HSE06 with r²SCAN's spin-orbit shift predicts that a WTe2/PtSTe van der Waals heterostructure has a computed Eg(bottom layer) of 1.23 eV and a computed Eg(top layer) of 1.14 eV. r²SCAN+rVV10 predicts that the Yb-Bi compound Yb4Bi3 (space group I-43d) has a volumetric mass density of 10.45 g/cc, an energy relative to competing phases of -126 meV per atom, a cohesion energy of 3.44 eV/atom and a N(EF) of 2.06 per eV per atom. r²SCAN+DMFT at 600 K with a fixed double counting, paramagnetic predicts that YCoGa3Ge (yttrium cobalt gallium germanide) (space group I4/mmm) (double counting: fixed, bands: r2scan, kelvin: 600) has a paramagnetic DMFT band gap of 0.0 eV, a long-time μ_loc (DMFT) of 0.47 μB and an instantaneous on-site magnetic moment m_inst (DMFT) of 1.396 μB. r2SCAN gives the Ti-Ta-Nb compound TiTa2Nb2 (space group C2/m) a mean Bader charge on titanium atoms of 0.93 e, a mean Bader charge on tantalum atoms of -0.25 e and a mean Bader charge on niobium atoms of -0.22 e. HSEsol gives tellurantimony (Sb2Te3) a static relative permittivity of 186.0. Experimentally, it has a static permittivity of 168 (trigonal, in the basal plane). r2SCAN gives Lu3TaO7 (lutetium tantalum oxide) (space group P-1) a convex hull distance ΔE_hull of 8 meV per atom, a cohesion energy of 7.38 eV/atom, a volumetric mass density of 9.72 g/cc and a ΔHf (incl. SOC) of -3.664 eV/atom. r2SCAN predicts that inverse Heusler Fe2CuAl has a net magnetic moment μ of 1.25 μB per atom. Measurements on Fe2CuAl (F-43m) find a saturation moment per atom of 0.825 μB (polycrystal, 5 K, SQUID magnetometry at 5 T). r2SCAN gives B2 ScAg (space group Pm-3m) a ΔHf of -0.27 eV/atom. In the lab, ScAg (Pm-3m) shows a formation enthalpy of -52.5 kJ/mol. HSE06 gives Cs3Na3MnCl8 (cesium sodium manganese chloride) (space group R-3m) a computed minimum direct band gap of 4.94 eV. r2SCAN gives the Cr-Ir-Al compound CrIrAl5 (space group P4/mmm) a spectral width of the indefinite-permittivity range of 0.00 eV and a mean interband ε″ (800–2500 nm) of 28. r2SCAN gives the Ti-Cr-Ru compound Ti4CrRu3 (space group P4/mmm) a (ρλ)_max (worst transport axis) of 32.5 ×10⁻¹⁶ Ω m². r²SCAN+rVV10 predicts that cubic AgCl(100) grown on trigonal La2O2S(01-11) has an ideal work of separation of 0.958 J/m², a shortest distance across the interface of 2.35 Å and an interface dipole barrier of 1.15 eV. r²SCAN+rVV10 shifted to the HSE06 gap predicts that C4H7BrINS2 (space group Cc) has a n at 589 nm along the indicatrix axis 62° from the crystallographic c axis of 1.91, a refractive index nb at 589 nm of 2.18 and a refractive index at 589 nm in a direction 27° from the a axis of 2.29. r2SCAN gives the Ni-Cu-Al compound NiCuAl (space group P-3m1) a net magnetic moment μ of 0.00 μB per atom. r2SCAN predicts that RbZn2(HPO4)(PO4) (space group P-1) (T/K = 300) has a median vg of heat-carrying phonons of 2.0 km s⁻¹. r²SCAN+rVV10 gives InSbTe2 (space group R-3m) a ΔHf of -0.20 eV/atom. r²SCAN+U gives AgCoF6 (silver cobalt fluoride) (space group P-1) a ΔHf of -1.64 eV/atom. r2SCAN predicts that Zr4In2CO (space group P-3m1) has an elastic stiffness constant C11 of 223 GPa, an elastic stiffness constant C12 of 71.3 GPa, an elastic stiffness constant C13 of 94.8 GPa, an elastic stiffness constant C33 of 214 GPa, an elastic stiffness constant C44 of 71.9 GPa and an elastic stiffness constant C14 of 12.0 GPa. r2SCAN gives Li2AgLaCl6 (lithium silver lanthanum chloride) (space group R3) a first-neighbor distance r(Li–Cl) of 2.49 Å, a first-neighbor distance r(Ag–Cl) of 2.67 Å and a first-neighbor distance r(La–Cl) of 2.77 Å. r2SCAN gives LaAuO2 (lanthanum gold oxide) (space group Immm) a phonon free energy at 50 K of 46 meV per atom, a phonon free energy at 100 K of 42 meV per atom, a phonon free energy at 200 K of 25 meV per atom, a phonon free energy at 298 K of -1 meV per atom, a phonon free energy at 600 K of -120 meV per atom and a phonon free energy at 1000 K of -336 meV per atom. r²SCAN with HSE06 band edges predicts that substitutional Al on the Sn site in Mg6SnO8 (magnesium tin oxide) (space group Fm-3m) (at the defect's most favorable μ limit) (remark: further charges may be stable; The perfect crystal gains by a distortion that a defect or a carrier set off in another calculation, so it is probably unstable at 0 K, and these numbers are for the undistorted form) has a ΔEf(q = -1) with the Fermi energy at the VBM of 2.23 eV. r2SCAN predicts that the Y-Pd-In compound Y4Pd15In (space group P4/mmm) has a Drude plasma frequency of 3.54 eV, a Fermi-surface rms average of vF of 3.93 ×10⁵ m/s, a ρ0 × λ of 19.0 ×10⁻¹⁶ Ω m², a minimum plasma energy ħω_p of 2.75 eV, a Drude plasma energy (maximum over directions) of 3.88 eV and a product of resistivity and electron mean free path along the most favourable axis of 16.5 ×10⁻¹⁶ Ω m². r2SCAN predicts that MnPdPt2 (space group P4/mmm) has a (ρλ)_max (worst transport axis) of 8.55 ×10⁻¹⁶ Ω m² and a transport spin polarization of 21 %. r²SCAN+rVV10 predicts that MgHg2Te3 (magnesium mercury telluride) (space group Cc) (T/K = 300) has an a-axis κph within one 100 nm crystallite of 0.33 W m-1 K-1, a lattice thermal conductivity κL of an individual 100 nm crystallite along the b axis of 0.31 W m-1 K-1 and a c-axis κph within one 100 nm crystallite of 0.38 W m-1 K-1. r2SCAN gives Zr2NbMoC4 (zirconium niobium molybdenum carbide) (space group R3m) a spectral width of the indefinite-permittivity range of 0.00 eV and a mean interband ε″ (800–2500 nm) of 38. r2SCAN predicts that the Y-Sc-In compound Y4ScIn2 (space group R-3m) has an imaginary dielectric function ε2 (interband only) at 3 eV of 11 and an imaginary dielectric function ε2 (interband only) at 5 eV of 5.9. r2SCAN gives the Ru-Ni-Al compound RuNi2Al3 (space group P4/mmm) a ΔHf of -0.73 eV/atom. r²SCAN and PBEsol+U predicts that Sr2FeCrAsO3 (space group P4/nmm) has a strongest infrared line wavenumber of 379 cm^-1, an intensity of the strongest IR band of 1520 km/mol, a total intensity of the IR-active modes of 5832 km/mol and a highest polar longitudinal optical phonon frequency of 693 cm^-1. HSE06 + spin-orbit coupling gives electrons in Sr4P2Te (space group Fd-3m) a Seebeck coefficient at 600 K and a carrier concentration of 1e+18 cm⁻³ of -478 μV K⁻¹, a Seebeck coefficient at 600 K and a carrier concentration of 1e+19 cm⁻³ of -284 μV K⁻¹ and a Seebeck coefficient at 600 K and a carrier concentration of 1e+20 cm⁻³ of -118 μV K⁻¹. r²SCAN+rVV10 predicts that KPuSiSe4 (space group P-1) has a first-neighbor distance r(Si–Se) of 2.24 Å, a first-neighbor distance r(Pu–Se) of 2.94 Å and a first-neighbor distance r(K–Se) of 3.28 Å. r2SCAN gives Zr6PtSb2 (space group P-62m) an rms Fermi velocity √⟨v_F²⟩ of 0.36 ×10⁶ m/s, a ħω_ln of 14 meV, a ħω̄_2 of 16 meV, an EPC constant λ × second moment of the phonon energy ⟨ω²⟩ of 110 meV², a phonon energy at 50% of the integrated e-ph coupling strength λ of 15 meV and a maximum phonon energy of 28 meV. r2SCAN gives TiCrB4 (space group P6/mmm) an unscreened plasma energy of the conduction electrons of 3.76 eV, a lowest principal unscreened plasma frequency of 3.70 eV, a lowest plasmon energy of 23.83 eV, a total solar absorptance of an opaque surface of 44 %, a luminous transmittance of a 10 nm thick film of 24 % and a spectral width of the indefinite-permittivity range of 0.00 eV.